formula & space group & system & lab value & method & remark & result \\
\hline
GaAs/Al0.1875Ga0.8125As0.9375Sb0.0625 on AlAs0.875P0.125(001) & - & - & - & HSE06 + spin-orbit coupling & - & conduction band offset ΔEc (positive if lower in the first layer) 0.107 eV; valence band offset ΔEv (positive if lower in the second layer) -0.00971 eV; calculated band gap Eg of the first layer 1.31 eV; calculated band gap Eg of the second layer 1.41 eV \\
Sc2Mn3Co & Cmcm & (001) surface & - & r2SCAN & - & vacuum work function 3.00 eV \\
SnTiBa2O6 & Fm-3m & conduction-band electrons & - & r²SCAN + spin-orbit coupling & - & Seebeck coefficient at 300 K and a carrier concentration of 1e+18 cm⁻³ -788 μV K⁻¹; Seebeck coefficient at 300 K and a carrier concentration of 1e+19 cm⁻³ -589 μV K⁻¹; Seebeck coefficient at 300 K and a carrier concentration of 1e+20 cm⁻³ -392 μV K⁻¹; Seebeck coefficient at 300 K and a carrier concentration of 1e+21 cm⁻³ -201 μV K⁻¹ \\
NbCsB2O6 & Pmn21 & vacant boron site (Va_{B}), under the most favorable growth conditions for the defect & - & r²SCAN with HSE06 band edges & - & E_f(q = -3, EF = E_VBM) 12.45 eV \\
trigonal selenium & - & - & smallest direct gap 1.95 eV (at an unstated temperature) & r2SCAN & - & calculated minimum direct band gap 1.54 eV \\
TaFeAs & Pnma & - & - & r2SCAN & - & g(EF) 0.54 per eV per atom \\
SrLa3Ni2O8 & Amm2 & - & - & r²SCAN+U & - & bulk modulus divided by modulus of rigidity 1.91; longitudinal elastic wave velocity (vl) 6.24 km/s; transverse elastic wave velocity vt 3.47 km/s; mean sound speed 3.86 km/s; Debye temperature θD 486 K; κ_min 1.3 W/mK \\
Ca2SeS & R-3m & hole-type charge carriers & - & r²SCAN + spin-orbit coupling & - & Seebeck coefficient at 600 K and a carrier concentration of 1e+18 cm⁻³ 580 μV K⁻¹; Seebeck coefficient at 600 K and a carrier concentration of 1e+19 cm⁻³ 385 μV K⁻¹; Seebeck coefficient at 600 K and a carrier concentration of 1e+20 cm⁻³ 207 μV K⁻¹; Seebeck coefficient at 600 K and a carrier concentration of 1e+21 cm⁻³ 83 μV K⁻¹ \\
β-cristobalite silica & I-42d & - & - & HSE06 & - & lowest zone-centre optic mode frequency (negative when imaginary) 124.5 1/cm \\
MoW2 & Cmcm & - & - & HSE06 & - & calculated bandgap energy 0.00 eV \\
Bi2Pt4Ti3Sb2 & I-42m & (001) surface plane, half a layer of Pt termination above TiBi2, from the bulk band edges & - & HSE06 & - & surface electron affinity (EA) 3.84 eV \\
bridgmanite (magnesium metasilicate) & Pnma & - & bulk modulus 246.4 GPa (bridgmanite, adiabatic) & SG4 & - & bulk elastic modulus 244 GPa \\
LiSrP3O9 & P-1 & - & - & r2SCAN & - & pressure derivative of the band gap 70.3 meV/GPa; calculated ∂Eg/∂(ln V) -3.08 eV; calculated change in the smallest direct energy gap per unit volumetric strain -3.36 eV; bulk modulus 43.7 GPa \\
Sb2TeSe2 & R-3m & conduction-band electrons & - & r²SCAN + spin-orbit coupling & The undoped crystal's own electrons and holes change the coefficient by 10 μV/K or more up to 10¹⁸ per cm³ at 600 K and up to 10¹⁹ at 900 K, and the second set's often at heavier doping and lower temperature too. Those values hang on the gap, and on giving electrons and holes the same relaxation time. r2SCAN usually makes a gap too narrow. HSE06 gives these bands a gap of 0.50 eV & maximum PF/τ at 300 K 20 ×10¹⁰ W/(m K² s); maximum PF/τ at 600 K 47 ×10¹⁰ W/(m K² s); maximum PF/τ at 900 K 77 ×10¹⁰ W/(m K² s) \\
Sr3AlP3 & Cmce & Fe on Al's site & - & r²SCAN+rVV10 with HSE06 band edges & - & (+2/+1) thermodynamic transition level above the valence band edge 0.00 eV; (+2/+1) thermodynamic transition level below the conduction band edge 1.79 eV; (+1/0) thermodynamic transition level above the valence band edge 0.36 eV; donor ionization energy (+1/0) 1.44 eV; acceptor ionization energy (0/−1) 1.42 eV; (0/−1) thermodynamic transition level below the conduction band edge 0.38 eV \\
C18H17BrO4 & P-1 & - & - & r²SCAN+rVV10 shifted to the HSE06 gap & - & calculated E_onset − Eg 0.08 eV; direct absorption onset at α = 10 μm⁻¹ 2.91 eV; α at 589 nm (direct transitions only) 0.00 per μm; ideal solar cell efficiency for a 0.5 μm thick absorber with direct absorption only 5.5 % \\